Q: What does PET-OMAD-S (machine-learned potential) give for CsLi3F4 [Pm-3m] (remark: doubtful: the cell and its end members may not have kept one structure)?
A: The energy of mixing from LiF and CsF in the Fm-3m structure is 584.0 meV/atom.

Q: What does PBEsol give for rock-salt ScSb [Fm-3m] (+1% biaxial strain in the (110) plane)?
A: The phonon-limited resistivity at 300 K is 15.9 μΩ cm.

Task: estimate the PET-OMat, Reuss's bound at 300 K (on a structure that the potential relaxed and DFT didn't) result for iron(III) phosphate (FePO4) [I-4, no. 82].
Answer: Reuss bulk modulus at 300 K by a learned potential 17 GPa
Experimentally, FePO4 (P3121) has a bulk modulus of 24.2 GPa (high-pressure neutron powder diffraction).

Q: What does r2SCAN give for LiAlTcO4 [Imm2, no. 44]?
A: The net magnetic moment is 0.00 μB/atom.